Cl6 Hg3 S2 Zr1 (P2_1/c) was studied in r2SCAN+rVV10, where its mh* (2° from a) equals 1.8 m0, its mh* along b equals 4.7 m0 and its hole effective mass at 2° from the normal to the ab plane equals 8.2 m0.
Ac1 Cs1 S2 (R-3m) was studied in the Bethe-Salpeter equation (on r2SCAN's bands), where its BSE binding energy of the lowest singlet exciton equals 0.427 eV, its energy of the first bright exciton relative to the lowest singlet exciton equals 51 meV, its E(first non-dark singlet) − E(S1) equals 0.000 meV, its total oscillator strength of the first bright excitonic transition equals 1.93 per nm³, its f_osc (first bright exciton, optimal polarization) equals 2.9 per nm³ and its singlet–triplet energy gap ΔEST equals 119.6 meV.
C30H16N9 (P-1) (1 GPa) was studied in r2SCAN+D3(BJ), where its lattice parameter a equals 7.555 Å, its b equals 12.49 Å, its unit-cell parameter c equals 12.96 Å, its calculated density equals 1.463 g/cm³, its nearest-neighbor distance averaged over all atoms equals 1.156 Å and its minimum first-shell coordination distance d_min of N equals 1.158 Å. Experimentally, C30H16N9 (P-1) has a = 7.287, b = 7.755, c = 13.13 Å (single crystal, 293 K, single-crystal X-ray diffraction, on the paper's own axes).
Within r2SCAN, P1 S1 Sc4 Te2 (P2/m) is found to have a wavelength of the dip in R(λ) of 450 nm and a reflectivity at the dip of 27 %.
Ni4 Pt3 V2 (P-1) was studied in r2SCAN + spin-orbit coupling, where its magnetization due to electron spin equals 0.11 T.
Within r2SCAN, K2TcF6 (P42/mnm) is found to have an enthalpy of formation of -2.83 eV per atom.
indium monosulfide (InS) (R3m) (absolute temperature 300 K) was studied in r2SCAN+rVV10, where its lattice thermal conductivity along the a axis within a single 100 nm grain equals 8.4 W/mK, its b-axis lattice thermal conductivity of a single 100 nm grain equals 8.4 W/mK and its lattice thermal conductivity κL of an individual 100 nm crystallite along the c axis equals 0.97 W/mK.
Within r2SCAN+rVV10 with HSE06 band edges, 1L PtS2/TaS2 (remark: this method failed a lab check: a barrier's change between two contacts, against spectra) is found to have an Ec − EF at the interface of 1.639 eV and an EF − Ev at the interface of 1.011 eV.
Pb2Ga2S5 (Pbca) was studied in r2SCAN, where its S 3p electron count per atom (filled states) equals 4.6 and its centroid of the occupied S 3p PDOS (E_VBM = 0) equals -2.36 eV.
NpOCl4 (I4/m) was studied in HSE06, where its theoretical minimum direct band gap equals 2.63 eV.
F-43m InP(100) on Fm-3m AgCl(100) was studied in r2SCAN+rVV10 with HSE06 band edges, where its valence-band offset (InP minus AgCl) equals 0.79 eV and its conduction-band offset (InP minus AgCl) equals -0.18 eV.
Ac1 H8 K1 N4 (C2/c) was studied in r2SCAN, where its average Bader volume of K equals 21.5 Å^3, its average Bader volume of Ac equals 24.4 Å^3, its average Bader volume of N equals 21.5 Å^3 and its average Bader volume of H equals 5.7 Å^3.
antiperovskite Sc3InC (Pm-3m) was studied in r2SCAN, where its C 2p electron count per atom (filled states) equals 3.5 and its barycentre of the filled part of the C 2p band referenced to the Fermi energy equals -2.42 eV.
Co1 Pd2 Pt5 (I4/mmm) was studied in PBEsol, where its ρ (I ∥ a) at 300 K equals 31 uOhm cm, its b-axis resistivity at 300 K equals 32 uOhm cm and its resistivity ρc at T = 300 K equals 47 uOhm cm.
Within r2SCAN+rVV10, the Pd(001)/Sr-terminated orthorhombic perovskite-structured SrSnO3(010) interface (remark: this method failed a lab check: a work of adhesion's change between two substrates) is found to have a work of separation W_sep of 1.14 J/m^2, an adhesion energy Wad (capped at twice the metal's surface energy) of 1.14 J/m^2 and a contact angle θ of 117 deg.
Within r2SCAN, UCoGe (P63/mmc) is found to have an elastic stiffness C11 of 185 GPa, an elastic stiffness C12 of 93.6 GPa, an elastic stiffness C13 of 76.3 GPa, an elastic stiffness C33 of 132 GPa and an elastic stiffness C44 of 67.2 GPa.